crystal; space group; case; experimental value; functional; remark; result
MnAlB; C2/m; -; -; r2SCAN meta-GGA; -; net moment 0.00 μB per atom
hexagonal In₃CuY₃Ge₂; P6̄2m, No. 189; -; -; r2SCAN meta-GGA; -; "absorption of a small sphere in water (400 to 700 nm) 12 μm²/μm³; absorption of a small sphere in water (700 to 1350 nm) 4.3 μm²/μm³"
rhombohedral SnAg₅; R32, No. 155; -; -; r2SCAN+SOC; -; volume 18.2 Å³ per atom
SrY5Se6; C2/m; -; -; r2SCAN+rVV10; -; "reflectance (450 nm) 7 %; reflectance (550 nm) 44 %; reflectance (633 nm) 72 %; reflectance (650 nm) 75 %"
NH4CdCl3; Pnma; -; -; r2SCAN+rVV10; -; "electron density of states mass 0.42 m_e; effective density of conduction states at 300 K 6.8e+18 per cm³; distance to the next conduction band 0.54 eV; hole mass 4.2 m_e; hole density of states mass 11 m_e; effective density of valence states at 300 K 9.4e+20 per cm³"
orthorhombic V₂TaRbO₈; Pnma, No. 62; -; -; r2SCAN meta-GGA; -; "field gradient Vzz (Rb) 1.43 ×10²¹ V/m²; field gradient's asymmetry (Rb) 0.86; quadrupole coupling size (Rb) 4.63 MHz; highest NQR line (Rb) 2.58 MHz; field gradient Vzz (Ta) -4.61 ×10²¹ V/m²; field gradient's asymmetry (Ta) 0.29"
La3Pd7P4; C2/m; -; -; r2SCAN meta-GGA; -; "unscreened plasma energy of free electrons 2.49 eV; least unscreened plasma energy over polarisations 1.88 eV; lowest plasmon 14.04 eV; sunlight absorbed by an opaque piece 52 %; daylight through a 10 nm film 28 %; width of hyperbolic range 0.00 eV"
rocksalt thorium monosulfide; -; -; volume 22.80 Å³/atom (diffraction); BEEF-vdW; -; volume 23.6 Å³ per atom
monoclinic phosphoric acid; P2₁/c, No. 14; -; volume 8.77 Å³/atom (295 K, diffraction); rVV10; -; volume 9.8 Å³ per atom
monoclinic Ni₂₄Sr₂₃KO₇₂; Cm, No. 8; treated as non-magnetic; -; r2SCAN+U; -; volume 12.1 Å³ per atom
RuSi₀.₂₃₃Al₀.₇₆₇; Pm3̄m, No. 221; random mixed crystal; -; r2SCAN meta-GGA; -; "mixing energy -51.4 meV/atom; interaction parameter -0.574 eV per shared site; density 8.20 g/cm³; volume above Vegard's law -0.4 %"
monoclinic Fe₂Ge₃O₈; C2/m, No. 12; -; -; r2SCAN+U; -; volume 10.6 Å³ per atom
monoclinic VPu₃Rb₂O₁₂; C2/m, No. 12; -; -; r2SCAN+U; -; site moments (V) 0.12 μB
interface between Sb(0001) and fluorite-structured PbF₂(111); -; -; -; r2SCAN+rVV10; this method failed a lab check: a work of adhesion's change between two substrates; "work of separation 0.250 J/m²; work of adhesion (at most twice the metal's surface energy) 0.253 J/m²"
monoclinic hafnium tungstate; C2/m, No. 12; -; -; HSE06 hybrid DFT; -; calculated band gap 4.74 eV
orthorhombic KCsS; Pnma, No. 62; -; -; r2SCAN meta-GGA; -; elastic Debye temperature 174.0 K
monoclinic ordered In₀.₆Ga₀.₂Al₀.₂P; Cm, No. 8; -; -; PET-OMat-S (machine-learned potential); -; bulk modulus 66 GPa
monoclinic potassium lead chloride; P2₁/c, No. 14; -; -; rev-vdW-DF2; it relaxed far from the starting structure; bulk modulus 26 GPa
monoclinic Fe₂CsCl₈; C2/m, No. 12; -; -; r2SCAN+U+rVV10; -; "nearest neighbours (Fe–Cl) 2.17 Å; nearest neighbours (Cs–Cl) 3.50 Å"
monoclinic chromium tetraphosphide; C2/c, No. 15; -; -; revPBE+D3; -; "longitudinal speed of sound 8.55 km/s; transverse speed of sound 5.33 km/s; Debye temperature 714 K"
rhombohedral Co₁₃Fe₄La₂; R3m, No. 160; -; -; r2SCAN meta-GGA; -; volume 13.5 Å³ per atom
Ti4In2BN; P-3m1; -; -; r2SCAN meta-GGA; -; "absorption of a small sphere in water (400 to 700 nm) 14 μm²/μm³; absorption of a small sphere in water (700 to 1350 nm) 4.4 μm²/μm³"
hexagonal GdK₃Si₂O₇; P6₃/mcm, No. 193; -; -; r2SCAN meta-GGA; -; "mean Bader charge (K) 0.86 e; mean Bader charge (Gd) 2.22 e; mean Bader charge (Si) 3.31 e; mean Bader charge (O) -1.63 e"
Ni3Ge; P63/mmc; -; -; r2SCAN meta-GGA; -; "field gradient Vzz (Ni) -1.57 ×10²¹ V/m²; field gradient's asymmetry (Ni) 0.60; quadrupole coupling size (Ni) 6.14 MHz; highest NQR line (Ni) 3.25 MHz; field gradient Vzz (Ge) -2.34 ×10²¹ V/m²; field gradient's asymmetry (Ge) 0.00"